First-principles data

r²SCAN0 run on zinc-blende CdS (space group F-43m) finished: calculated min. direct gap = 3.04 eV [expt.: band gap 2.4 eV (sphalerite)]
r²SCAN run on U2Al3C4 (space group P63/mmc) finished: unscreened plasma energy of the conduction electrons = 1.43 eV, minimum principal-axis bare plasma energy ħω_p,min = 0.45 eV, lowest plasmon frequency = 17.60 eV, solar absorptance at zero transmittance = 60 %, visible transmittance T_vis at a film thickness of 10 nm = 35 %, bandwidth of hyperbolic dispersion = 0.00 eV
r²SCAN+rVV10 run on Cs3LiCe2Se6 (space group C2/m) finished: occupied Se 4p band center relative to the valence band maximum = -0.99 eV
r²SCAN+rVV10 run on amorphous In73Sn27 oxide (remark: a learned potential made the glass) finished: density = 6.83 g cm⁻³
r²SCAN+U run on α-cobalt sulfate finished: average volume per atom = 11.2 Å³/atom [expt.: CoSO4 (Pnma): volume 11.45 Å³/atom (diffraction)]
r²SCAN+rVV10 run on Na6AgBr8 (space group Fm-3m) finished: ratio of absorption cross-section to particle volume for a small sphere suspended in water at wavelengths of 400 to 700 nm = 4.5 μm²/μm³, ratio of absorption cross-section to particle volume for a small sphere suspended in water at wavelengths of 700 to 1350 nm = 4.5 μm²/μm³
r²SCAN run on CaBe2Ge2-type SmNi2As2 finished: average Bader volume of Sm = 17.6 Å^3, average Bader volume of Ni = 13.0 Å^3, average Bader volume of As = 18.7 Å^3
r²SCAN run on MgLaCuZn (110) (space group F-43m), 7.3-Å-thick slab finished: DOS within ~0.2 eV of EF = 0.814 states/eV per atom
MACE-MPA-0 (machine-learned potential) run on Ba2MnSeO6 (space group P4/mmm) (remark: not the ground state) finished: bulk modulus K = 106 GPa
r²SCAN+rVV10 with HSE06 band edges run on TiS2 (space group R-3m), interstitial H finished: (+/0) level relative to the valence band maximum = 0.65 eV, (+/0) level's depth below the conduction band minimum = 0.00 eV
PBEsol run on Al3B3As4Sb2 (space group P3m1), biaxial ε∥ = -0.75%, (0001) plane finished: wavenumber of the lowest-lying optical phonon at the Brillouin zone centre (negative if imaginary) = 36.77 cm^-1
r²SCAN run on BaErF5 (space group C2/c) finished: average Bader charge of Ba = 1.74 e, average Bader charge of Er = 2.38 e, average Bader charge of F = -0.82 e